{"formula": "BeHgS2", "sg": "R3m", "xc": "DFT-PBEsol", "entropy at 298.15 K [J/(mol K)]": 119.52}
{"formula": "NiAs-type MgSe", "sg": "P6₃/mmc, #194", "xc": "DFT-PBEsol", "entropy at 298.15 K [J/(mol K)]": 64.54, "experiment": "MgSe (phase not stated): standard entropy 62.8 J/(mol K) (298 K)"}
{"formula": "trigonal Ga₂BSb₃", "sg": "P3m1, #156", "xc": "DFT-PBEsol", "entropy at 298.15 K [J/(mol K)]": 200.28}
{"formula": "Sr3STe2", "sg": "P-3m1", "xc": "DFT-PBEsol", "entropy at 298.15 K [J/(mol K)]": 253.26, "mean electronic relative permittivity": 5.922, "long-wavelength refractive index (mean over directions)": 2.433, "birefringence (extraordinary less ordinary index)": -0.019}
{"formula": "trigonal B₃As₂Sb", "sg": "P3m1, #156", "xc": "PET-OMAD-S (machine-learned potential)", "entropy at 298.15 K [J/(mol K)]": 111.12}
{"formula": "TlAlPAs", "sg": "R3m", "xc": "DFT (r2SCAN)", "entropy at 298.15 K [J/(mol K)]": 128.40}
{"formula": "rhombohedral CsBr", "sg": "R3m, #160", "xc": "PET-OMAD-S (machine-learned potential)", "entropy at 298.15 K [J/(mol K)]": 116.50, "experiment": "CsBr (Pm-3m): standard entropy 113.1 J/(mol K) (298.15 K, evaluated compilation)"}
{"formula": "hexagonal MoP", "sg": "P6₃/mmc, #194", "xc": "DFT (r2SCAN)", "entropy at 298.15 K [J/(mol K)]": 46.76}
{"formula": "hexagonal TiZrN₂", "sg": "P6̄m2, #187", "xc": "DFT-PBEsol", "entropy at 298.15 K [J/(mol K)]": 62.36}
{"formula": "trigonal GaB₂NSb₂", "sg": "P3m1, #156", "xc": "DFT-PBEsol", "entropy at 298.15 K [J/(mol K)]": 130.20}
{"formula": "D022 Al₃Ti", "xc": "PET-OMAD-S (machine-learned potential)", "entropy at 298.15 K [J/(mol K)]": 91.24, "experiment": "standard entropy 94.6 J/(mol K) (γ, 298 K)"}
{"formula": "rhombohedral Ba₂NF", "sg": "R3̄m, #166", "xc": "DFT-PBEsol", "entropy at 298.15 K [J/(mol K)]": 156.68}
{"formula": "rhombohedral Ga₂CaAs₂", "sg": "R3̄m, #166", "xc": "PET-OMAD-S (machine-learned potential)", "entropy at 298.15 K [J/(mol K)]": 176.00}
{"formula": "rhombohedral CuSiSbS", "sg": "R3m, #160", "xc": "PET-OMAD-S (machine-learned potential)", "entropy at 298.15 K [J/(mol K)]": 128.80}
{"formula": "tetragonal Al₃RuPtRh", "sg": "P4mm, #99", "xc": "DFT-PBEsol", "entropy at 298.15 K [J/(mol K)]": 163.02}
{"formula": "rhombohedral Sr₂NF", "sg": "R3̄m, #166", "xc": "PET-OMAD-S (machine-learned potential)", "entropy at 298.15 K [J/(mol K)]": 122.60}